DFT results

8H-BaMnO₃ (No. 194) by r2SCAN+U → Bader partial charge averaged over Ba sites 1.63 e, Bader partial charge averaged over Mn sites 1.94 e, Bader partial charge averaged over O sites -1.19 e
pyrochlore In₂Ge₂O₇, interstitial O (Oᵢ), in the growth environment that most promotes this defect by r2SCAN with HSE06 band edges (remark: further charges may be stable) → E_form (E_F at midgap) 3.29 eV
rhombohedral Ti₃Nb₃Au₂ (No. 155) by MS-PBEl → calculated E_g 0.00 eV
tetragonal Sm₅Ag₂Sb (No. 140) by r2SCAN+rVV10 (remark: 4f levels left out) → calculated E_g 0.00 eV
trigonal CoIr₂ (No. 164) by r2SCAN with spin–orbit coupling → magnetic anisotropy constant K 7.00 MJ/m³, magnetocrystalline energy 1.7 meV per magnetic atom
rhombohedral WB₂ (11-20) (No. 166), 7.5 Å thick layer by hybrid DFT (HSE06) (remark: doubtful: it includes the strain energy of another functional's geometry) → γ_surf 3.29 J/m^2
monoclinic La₄Bi₂SbTe (No. 10) by r2SCAN+rVV10 → g(E_F) 0.30 per eV per atom
tetragonal BaTiO3 (P4mm), neutral O vacancy (next to 2 Ti), 30-atom cell, from the pure elements by DFT (PBEsol) (remark: doubtful: the cell, or its vacuum, may be too small for this result) → formation energy 5.49 eV
orthorhombic Ba₃Au₄Al₄ (No. 63) by DFT (r2SCAN) → Bader partial charge averaged over Ba sites 1.25 e, Bader partial charge averaged over Au sites -2.45 e, Bader partial charge averaged over Al sites 1.51 e
tetragonal SrAuSi₃ (No. 107) by DFT (r2SCAN) → single-axis rms displacement u_rms (Sr, 0 K) 0.043 Å, single-axis rms displacement u_rms (Au, 0 K) 0.033 Å, single-axis rms displacement u_rms (Si, 0 K) 0.053 Å
hexagonal LaPtSb (No. 186) by r2SCAN+rVV10 → La-5d N(E_F) per eV per La atom 0.35, La-4f N(E_F) per eV per La atom 0.032, Pt-5d N(E_F) per eV per Pt atom 0.055, Sb-5s N(E_F) per eV per Sb atom 0.005, Sb-5p N(E_F) per eV per Sb atom 0.078
Sb2OTe2 (C2/m), electrons by HSE06 with spin–orbit coupling → thermopower at 900 K for a doping level of 1e+18 cm⁻³ -135 μV/K, thermopower at 900 K for a doping level of 1e+19 cm⁻³ -172 μV/K, thermopower at 900 K for a doping level of 1e+20 cm⁻³ -199 μV/K, thermopower at 900 K for a doping level of 1e+21 cm⁻³ -32 μV/K
tetragonal Zr₂PdH₂ (1 0 1) (No. 139), a half layer of Pd termination above H by DFT (r2SCAN) → isotropic surface stress f (tensile positive) 2.4 N/m
tetragonal Mn₃Si₄ (No. 139), spins antiparallel between neighbouring (100) planes by DFT (PBEsol) → calculated density 6.059 g/cc, average nearest-neighbour interatomic distance 2.362 Å
rhombohedral CaSe (No. 160) by r2SCAN+rVV10 → E_hull 110 meV per atom, energy of cohesion 4.69 eV/atom, calculated density 3.79 g/cc [experimental value: CaSe (Fm-3m): cohesive energy 191 kcal/mol (298 K), density 3.82 g/cm³]
monoclinic Mn₃Cr₂O₈ (No. 12) by r2SCAN+U → density of states effective mass for electrons 6.7 m_e, effective density of states in the conduction band at room temperature 4.3e+20 per cm³, energy distance to the next-lowest conduction band with the same spin orientation 0.01 eV, hole effective mass m_h* 3.3 m_e, hole density-of-states effective mass 4.5 m_e, N_V (300 K) 2.4e+20 per cm³
wurtzite-derived Mg₂PN₃, (100) plane strained biaxially by -1% by DFT (PBEsol) → volume per atom 10.7 Å³ per atom [experimental value: unstrained Mg2PN3 (Cmc21): volume 10.87 Å³/atom (diffraction)]
orthorhombic KCu₂TaS₄ (No. 40) by DFT (r2SCAN) → calculated E_g 2.22 eV
monoclinic InAl₂GaAs₂Sb₂ (No. 6), (010) plane strained biaxially by -0.75% by hybrid DFT (HSE06) → volume per atom 27.0 Å³ per atom
Ta3Ag2 (I4/mmm) by vdW-DF3-opt1 → average DOS within approximately ±0.2 eV of the Fermi level 0.621 states/eV per atom
cubic ZrNb₃N₄ (No. 221) by PET-MAD-S 1.6 (machine-learned potential) (remark: doubtful: the cell and its end members may not have kept one structure) → enthalpy of mixing ΔH_mix from the Fm-3m end members ZrN and NbN 25.46 meV per atom
orthorhombic Li₂TaNbO₆ (No. 38), under biaxial strain of +1% in the (001) plane, other dimensions fixed by revPBE0+SOC → calculated direct gap E_g,dir 5.908 eV
monoclinic Eu₂Ca₄Sn₅Pb₃ (No. 5) by MACE-MPA-0 (machine-learned potential) → maximum zone-centre vibrational frequency of the computational cell 162.0 cm-1, enthalpy of mixing ΔH_mix from the Immm end members EuCa₂Sn₄ and EuCa₂Pb₄ 5.227 meV per atom
Hf₂SSe₃, nanosheet by PET-OMAD-S (machine-learned potential) → formation energy per atom -1.38 eV/atom
orthorhombic TaV₂Pt (No. 40) by DFT (r2SCAN) → shear modulus μ 113 GPa, tensile modulus 288 GPa, Poisson's ratio 0.28, calculated density 13.2 g/cc, inverse volume compressibility 218 GPa, universal anisotropy index A^U 0.34
tetragonal MnCr₂VTe₆ (No. 141) by DFT (r2SCAN) → net magnetization 1.20 μB/atom
MgMnSnO4 (Imma) by r2SCAN+U → shear modulus μ 60.9 GPa, tensile modulus 160 GPa, Poisson's ratio 0.32, calculated density 5.17 g/cc, inverse volume compressibility 144 GPa, universal anisotropy index A^U 0.59
orthorhombic CaAu₂SnS₄ (No. 23) by r2SCAN+rVV10 (remark: has imaginary modes) → largest imaginary phonon frequency -74 cm-1, phonon cut-off frequency ν_max 359 cm-1, maximum longitudinal phonon frequency at the Gamma point 359 cm-1
monoclinic Y₃Sc₇Pt₄ (No. 12) by DFT (r2SCAN) → saturation magnetization 0.12 T, spin polarisation at the Fermi level 12 %
NbNiRuRh (Pmmm) by DFT (r2SCAN) → g(E_F) 0.76 per eV per atom
tetragonal AgNiZn₂ (No. 123), lattice parameters set to RhNiZn₂ values by DFT (r2SCAN) → average DOS within approximately ±0.2 eV of the Fermi level 0.392 states/eV per atom, Fermi-surface average of v_F 7.692 10⁵ m/s, highest spin magnetic moment among all atomic sites 0.000 Bohr magnetons, free-carrier plasma energy averaged over all directions 7.484 eV, unscreened plasma energy in the basal plane 7.691 eV, ħω_p,c 7.053 eV
C2H2CaO4 (P43212) by r2SCAN+rVV10 → Bader partial charge averaged over Ca sites 1.68 e, Bader partial charge averaged over H sites 0.08 e, Bader partial charge averaged over C sites 1.71 e, Bader partial charge averaged over O sites -1.32 e